First-principles data

Formula, Symmetry, System, Method, Remark, Result, measured
SrZnSi, P63/mmc, electrons, r²SCAN+SOC, "The undoped crystal's own electrons and holes change the coefficient by 10 μV/K or more up to 10²¹ per cm³ at 300 K, up to 10²¹ at 600 K and up to 10²¹ at 900 K, and the second set's often at heavier doping and lower temperature too. Those values hang on the overlap, and on giving electrons and holes the same relaxation time. r2SCAN can close a real gap. HSE06 gives these bands no gap", "Seebeck coefficient (1e+20 cm⁻³ doping, 900 K) -12 μV K⁻¹; Seebeck coefficient (1e+21 cm⁻³ doping, 900 K) -33 μV K⁻¹", -
cubic VCoAs, F-43m, -, r2SCAN, -, avg. Bader vol. (V) 10.3 Å^3; avg. Bader vol. (Co) 12.5 Å^3; avg. Bader vol. (As) 18.9 Å^3, -
CsCl-type OsAl, -, -, r2SCAN, -, osmium 5d density of states at the Fermi energy per eV per osmium atom 1.03; aluminum 3p density of states at the Fermi energy per eV per aluminum atom 0.14, -
tetragonal RhPtSn4, P4/mmm, -, r2SCAN, -, unscreened Drude ħω_p 5.55 eV; smallest eigenvalue of the unscreened plasma frequency tensor 5.46 eV; lowest plasmon frequency 15.75 eV; solar absorptance at zero transmittance 41 %; daylight transmittance of a 10 nm film 20 %; spectral extent of optical hyperbolicity 0.00 eV, -
hexagonal TiWS2Te2, P-6m2, "+2% strain along the [11-20] axis, no transverse cell relaxation", HSE06, "doubtful: the cells may be in different spin or electronic states, so their differences needn't come from the stated change", total magnetic moment per atom 0.0 μB per atom, -
amorphous Ge23Se46S31, -, -, r²SCAN+rVV10, a learned potential made the glass, specific heat capacity in the harmonic approximation at 500 K 0.383 J/g·K; specific heat capacity in the harmonic approximation at 600 K 0.387 J/g·K, -
tetragonal ordered Sn0.5Ge0.5O2, I41md, temperature: 300, HSE06, -, "BTE-calculated κ_latt in the direction of easiest heat flow at room temperature (DFT-HSE06) 24.75 W m-1 K-1; directionally averaged lattice thermal conductivity κL of the isotopically pure crystal at room temperature from the HSE06 phonon BTE 18.04 W m-1 K-1; 4-phonon scattering normalised by total scattering for heat-transporting modes at room temperature (phonon Boltzmann equation, HSE06 hybrid DFT) 4.8 %; phonon mean free path at which the normalized cumulative κL reaches 0.5 (BTE with HSE06, T = 300 K) 47.4 nm; a-axis lattice thermal conductivity at room temperature (BTE, HSE06) 13.98 W m-1 K-1; phononic thermal conductivity κph parallel to the crystallographic b axis at room temperature from the BTE at the HSE06 level 13.98 W m-1 K-1", -
ScB12 on Si(110), -, -, r²SCAN with HSE06 band edges, this method failed its lab check, barrier height ΦBn 0.47 eV; barrier height ΦBp 0.65 eV, -
KAlSb4, Pnma, "temperature: 600, bands: hse06, carriers: electrons, doping: 19", perturbation theory (r²SCAN), -, high-frequency dielectric constant used as input to AMSET 11.2, -
"Y in place of Co at the interface of CoSi2(001) on Si(001), sevenfold", -, 0.84×10¹⁴ per cm², r2SCAN, another sort of site lies lower; the contact is strongly strained; an idealized interface; this method failed its lab check, E_seg (relative to bulk CoSi2) -4.72 eV, -
triclinic C16H10N2O3, P-1, -, r²SCAN+rVV10 shifted to the HSE06 gap, -, "photon energy hν at the 1 per micron onset of direct absorption 4.01 eV; computed energy difference ΔE (absorption onset minus band gap) 0.00 eV; photon energy hν at the 10 per micron onset of direct absorption 4.13 eV; optical absorption coefficient for vertical transitions at a wavelength of 589 nm 0.00 per μm; ideal solar cell efficiency η (thickness L = 0.5 μm, direct absorption) 0.0 %", -
trigonal ordered W0.5Mo0.5S2, P-3m1, T = 600 K, r²SCAN+rVV10, -, median mean free path of heat-carrying phonons 140 nm; median velocity of the phonons responsible for heat conduction 3.1 km/s; median lifetime of the phonons responsible for heat conduction 30 ps, -
CrB-type MnB, -, "under biaxial strain of +1.6% in the (010) plane, other dimensions fixed", PBEsol, -, total magnetic moment per atom 0.9 μB per atom, "unstrained MnB (Cmcm): saturation moment per atom = 0.77 μB (10 K, vibrating-sample magnetometry)"
monoclinic ordered BaCaSi0.5Ge0.5Te4, Pm, -, r2SCAN, -, computed VBM–CBM gap 0.8 eV, -
TlRuBrCl6, P1, -, r²SCAN+rVV10, -, distance to the convex hull 84 meV/atom; atomization energy per atom 2.77 eV atom⁻¹; D_calc 3.79 g/cm^3; ΔHf (incl. SOC) -0.702 eV atom⁻¹, -
tetragonal BaSr2Au4, I-42d, -, r2SCAN, -, electric field gradient Vzz at Ba -3.88 ×10²¹ V/m²; EFG asymmetry parameter η at the Ba site 0.00; Ba quadrupolar coupling constant CQ (absolute value) 22.1 MHz; position of the highest-frequency peak in the barium NQR spectrum 11.1 MHz; electric field gradient Vzz at Sr -1.01 ×10²¹ V/m²; EFG asymmetry parameter η at the Sr site 0.97, -
monoclinic HfNbMo2, Pm, -, PBEsol, -, DOS within ~0.2 eV of EF 0.956 states/eV per atom; average Fermi velocity 4.551 10⁵ m/s; isotropic shear modulus μ (Hill approximation) 65.73 GPa; Young's modulus E in the Hill approximation 177.2 GPa; orientationally averaged unscreened plasma frequency 6.692 eV; direction-averaged ρλ 6.599 10⁻¹⁶ Ω m², -
Al50N50 glass, -, "fluorine at an interstitial site, arithmetic mean over sites, Fermi level at EV, with respect to molecular F2", HSE06, this method failed its lab check in oxides; a learned potential made the glass, formation energy E^f[X^q] at q = -1 -1.87 eV, -
monoclinic Ag2ZnIn2S5, Cm, -, r2SCAN, -, root-mean-square displacement of Ag along one axis at 298 K 0.179 Å; root-mean-square displacement of Zn along one axis at 298 K 0.125 Å; root-mean-square displacement of In along one axis at 298 K 0.119 Å; root-mean-square displacement of S along one axis at 298 K 0.122 Å, -
hexagonal ZrMoMgC, P63mc, -, AM05, -, DOS within ~0.4 eV of EF 0.717 states/eV per atom, -
tetragonal Zr2PdNiCu2In2, P-4m2, -, optPBE-vdW, -, computed VBM–CBM gap 0.0 eV, -
cubic Ti3TaN (111), Pm-3m, "outermost layer half a plane of N, subsurface Ti3Ta", r2SCAN, -, Δz of surface N (positive away from the slab center) -1.09 Å, -
tetragonal La2RuIr3Ga4, P-4m2, -, r2SCAN, -, D(EF) with spin-orbit interaction 0.55 per eV per atom, -
tetragonal ScPt5Sb, P4/mmm, -, r2SCAN, -, ε2^inter(3 eV) 17; ε2^inter(5 eV) 8.4, -
cubic PrTi2Al20 (110), Fd-3m, "outermost layer half a plane of TiAl, subsurface 2 Al", r2SCAN, -, workfunction 4.1 eV, -
IrTe2–monolayer SnO interface, -, -, r²SCAN+rVV10, -, work per unit area to rigidly separate the interface 0.322 J m-2; interlayer distance 3.25 Å; contact work function 5.098 eV, -
monoclinic Ca4FeGa3O10, P21/c, -, HSE06, -, computed smallest valence-to-conduction band separation at the same k-point 3.72 eV, -
Sc3Cu8In, P3m1, -, r2SCAN, -, electric field gradient Vzz at In 1.50 ×10²¹ V/m²; EFG asymmetry parameter η at the In site 0.00; In quadrupolar coupling constant CQ (absolute value) 28.1 MHz; position of the highest-frequency peak in the indium NQR spectrum 4.68 MHz, -
orthorhombic BaSi2O5, -, "aluminum atom occupying a silicon lattice site, in the growth regime where the defect forms most readily", r²SCAN with HSE06 band edges, -, defect formation energy at mid-gap 0.59 eV, -
orthorhombic ordered Cd0.2Zn0.8Te0.8Se0.2 (100), Imm2, "outermost layer CdZn4Te4Se, subsurface CdZn4Te4Se, from the bulk band edges", r²SCAN+rVV10, -, surface ionisation energy 5.5 eV, -
cubic Mg4P6N12Se (110), I-43m, "outermost layer half a plane of P, subsurface 2 N, from the bulk band edges", r2SCAN, -, surface electron affinity 1.5 eV, -
orthorhombic FrAgCu2Cl4, I222, -, r²SCAN+rVV10, -, shortest Cu–Cl distance 2.12 Å; shortest Ag–Cl distance 2.60 Å; shortest Fr–Cl distance 3.51 Å, -